Measured properties

## MgAl2O4 (spinel, Fd-3m, Z = 8)
Measured results
unit-cell volume: 528.5 Å³, or 9.44 Å³ per atom

## FeAl2O4 (Fd-3m, Z = 8, polycrystal, 295 K, powder XRD)
Measured results
unit-cell volume: 537.8 Å³, or 9.60 Å³ per atom

## Mn(BW)2 (P4/mbm, Z = 2, diffraction)
Measured results
unit-cell volume: 105.8 Å³, or 10.58 Å³ per atom

## Cs2CuF4 (K2NiF4 type, I4/mmm, 14 atoms per cell)
Measured results
unit-cell volume: 272.6 Å³, or 19.47 Å³ per atom